Q: What does hybrid DFT (HSE06) give for rhombohedral Pb4CdS5 (R-3m, No. 166)?
A: The computed minimum direct band gap is 1.068 eV.

Task: estimate the DFT (r2SCAN) result for the a-HfO2/AgCa interface (remark: a learned potential made the glass; this method failed a lab check: effective work function on HfO₂).
Answer: effective workfunction Φ_eff 3.30 eV

Task: estimate the r2SCAN+rVV10 with HSE06 band edges result for a Mg monovacancy in tetragonal Mg4TeSe2S (P-4m2, No. 115) (site 2g at 0 0.5 0.15, in the growth that favours it most).
Answer: formation energy at the VBM for charge state +2 1.70 eV, formation energy at the VBM for charge state -1 2.71 eV and formation energy at the VBM for charge state -2 4.82 eV

Q: What does DFT (r2SCAN) give for tetragonal PbPdF4 (I4/mcm, No. 140)?
A: The principal component of the electric field gradient at the lead site is 8.84 ×10²¹ V/m², the EFG asymmetry parameter η at the Pb site is 0.00, the principal component of the electric field gradient at the fluorine site is 12.8 ×10²¹ V/m² and the EFG asymmetry parameter η at the F site is 0.45.

Q: What does hybrid DFT (HSE06) give for monoclinic SrCuCrTe3 (P2_1/m, No. 11)?
A: The computed E_g is 0.54 eV.

Q: What does DFT (r2SCAN) give for tetragonal Cu6TaVS8 (P-4m2, No. 115)?
A: The m_e* in the ab plane is 2.1 m0 and the c-axis electron effective mass is 2.0 m0.

Q: What does PBEsol+D3(BJ) give for tetragonal GeP (I4mm)?
A: The average DOS within approximately ±0.2 eV of the Fermi level is 0.192 states/eV per atom, the ⟨v_F⟩ is 15.54 10⁵ m/s and the ΔE relative to P-3m1 is -55.47 meV atom⁻¹.

Q: What does DFT (r2SCAN) give for KMo6S8 (R-3)?
A: The plasma frequency is 1.41 eV, the √⟨v_F²⟩ is 1.68 ×10⁵ m/s, the product of electrical resistivity ρ and carrier mean free path λ is 45.6 ×10⁻¹⁶ Ω m², the minimum plasma frequency is 1.38 eV, the ω_p,max is 1.42 eV and the product of bulk resistivity and mean free path (ρ_0λ) along the optimal axis is 45.1 ×10⁻¹⁶ Ω m².

Task: estimate the HSE06+D3 result for h-gallium(II) telluride.
Answer: average volume per atom 28.8 Å^3/atom
Measurements on GaTe (C2/m) find a volume of 29.94 Å³/atom (diffraction).

Q: What does DFT (r2SCAN) give for a (010)-oriented orthorhombic La2Ni3 surface (Cmce, No. 64) (top layer La, then Ni)?
A: The E_surf is 0.80 J m-2.

Q: What does DFT (r2SCAN) give for cubic LaYIn2 (Fm-3m, No. 225)?
A: The shear modulus is 25.1 GPa, the elastic modulus is 65.5 GPa, the Poisson ratio is 0.31, the crystal density is 6.61 g/cm^3, the bulk modulus (K) is 56.2 GPa and the universal anisotropy index A^U is 3.6.

Task: estimate the PBE+D3 result for CTGS (catangasite).
Answer: average volume per atom 12.4 Å^3/atom
Experimentally, Ca3Ga3TaSi2O14 (P321) has a volume of 12.34 Å³/atom (293 K, diffraction).

Q: What does DFT (r2SCAN) give for trigonal In2TeO6 (indium tellurate) (P321, No. 150)?
A: The non-SOC r2SCAN band gap is 2.05 eV.

Task: estimate the DFT (PBEsol) result for Zn substituting for In in orthorhombic Sc2InN3 (Pmmm, No. 47) (1 in 4).
Answer: substitution energy 0.88 eV

Q: What does hybrid DFT (HSE06) give for hexagonal AgCd3Hf3F20 (P6_3/m, No. 176)?
A: The computed E_g (direct) is 2.85 eV.

Task: estimate the DFT (r2SCAN) result for orthorhombic YFe6Zn6 (Immm, No. 71).
Answer: plasma frequency 2.12 eV, √⟨v_F²⟩ 1.98 ×10⁵ m/s, product of electrical resistivity ρ and carrier mean free path λ 23.6 ×10⁻¹⁶ Ω m², minimum plasma frequency 1.52 eV, ω_p,max 2.51 eV and product of bulk resistivity and mean free path (ρ_0λ) along the optimal axis 16.8 ×10⁻¹⁶ Ω m²

Task: estimate the hybrid DFT (HSE06) result for cubic MgZn7Se8 (F-43m, No. 216).
Answer: ion-clamped dielectric constant 5.81, optical index n 2.41, birefringence magnitude 0.000, electronic zero-frequency reflectivity R(0) 0.171 and clamped-ion polarisability 54.5 Å³ per formula unit

Q: What does DFT (r2SCAN) give for hexagonal Ti4CuAlN2 (P-6m2, No. 187)?
A: The principal component of the electric field gradient at the copper site is -6.58 ×10²¹ V/m², the EFG asymmetry parameter η at the Cu site is 0.00, the Cu NQCC (absolute value) is 35.0 MHz, the highest nuclear quadrupole resonance frequency of copper is 17.5 MHz, the principal component of the electric field gradient at the aluminum site is -4.01 ×10²¹ V/m² and the EFG asymmetry parameter η at the Al site is 0.00.

Q: What does r2SCAN+rVV10 give for cubic CoAl(110) grown on cubic BaO(100) (remark: this method failed a lab check: work of separation)?
A: The interfacial work of separation is 0.586 J m-2.

Task: estimate the DFT (r2SCAN) result for tetragonal Y5NS4 (I4/mmm, No. 139).
Answer: average partial charge on yttrium by Bader partitioning 1.75 e, average partial charge on nitrogen by Bader partitioning -2.04 e and average partial charge on sulfur by Bader partitioning -1.67 e

Q: What does DFT (r2SCAN) give for BaMg2PtGe (I4mm)?
A: The worst-axis ρ_0λ is 27.7 ×10⁻¹⁶ Ω m².

Task: estimate the r2SCAN+U result for trigonal RbPuMo2O8 (P-3m1, No. 164).
Answer: average volume per atom 20.5 Å^3/atom

Q: What does hybrid DFT (HSE06) give for tetragonal (NH4)2VO(P2O7) (P4bm, No. 100)?
A: The computed E_g is 4.35 eV.

Task: estimate the PBEsol, with HSE06's band energies result for hexagonal Al5C3N (P6_3/mmc, No. 194).
Answer: acoustic phonon contribution to electron resistivity (to the nearest 5%) 5 %, electron momentum scattering time 57 fs, absolute value of the Seebeck coefficient S at n = 10¹⁸ cm⁻³ (n-type, same model) 410 μV/K, HSE06 electron DOS effective mass 0.82 m0 and product of the electron mobility and the 3/2 power of the relative DOS effective mass 200 cm²/(V s)